First-principles data

W2Zr [Fd-3m, #227] (-0.5% equibiaxial strain in (110)) was studied in PBEsol, where its electron-phonon coupling parameter equals 0.218 and its electron mean free path λ (300 K) equals 14.12 nm.

wurtzite CdSe (-1% equibiaxial strain in (0001)) was studied in r2SCAN+rVV10, where its computed minimum direct energy gap equals 1.072 eV. As measured, unstrained CdSe (P63mc) has a band gap of 1.8 eV (295 K).

SbSCl [Pnma] was studied in r2SCAN+rVV10, where its crystallographic density D_x equals 4.15 g/cm^3, its energy relative to the most stable decomposition products equals -12 meV/atom and its cohesive energy equals 3.08 eV atom⁻¹.

Li7LaP2 [R-3m] was studied in r²SCAN, where its computed band gap equals 0.00 eV.

Within PBE, rock-salt BaTe [Fm-3m] is found to have a crystallographic density D_x of 4.99 g/cm^3 and a cohesive energy of 3.97 eV atom⁻¹. Measurements on it find a density of 5.13 g/cm³ (298 K) and a cohesive energy of 707 kJ/mol (heats of formation).

Within PBE, a neutral vacant sulfur site (VS) (site 5 of 7) in W3NbS7Se [P3m1, #156] (periodic cell with 36 atoms) is found to have a DOS near E_F (about ±0.4 eV) of 0.212 states/eV per atom.

Al2HgTe4 [I-4, #82] was studied in PBEsol, where its computed band gap equals 1.12 eV.

Within r2SCAN+rVV10, Cd2Hg3Rh8Hf7 [P4/mmm, #123] is found to have a crystallographic density D_x of 13.23 g/cm^3, an energy relative to the most stable decomposition products of 41 meV/atom, a cohesive energy of 5.59 eV atom⁻¹ and a D(E_F) of 0.57 per eV per atom.

alpha-Ge (1 GPa) was studied in SCAN, where its cell volume per atom equals 22.4 Å³/atom. In the lab, Ge (Fd-3m) at ambient pressure shows a volume of 22.63 Å³/atom (298 K, diffraction).

Within WC, the (010) surface of SnZnAsP [Cc, #9] (8.1 Å thick film) is found to have a surface electron affinity χ of 4.35 eV.

LiSi2P3 [Cc] was studied in r²SCAN, where its magnetic moment equals 0.00 μB per atom.

TlOsO3 [R-3] was studied in vdW-DF-cx, where its computed band gap equals 0.31 eV.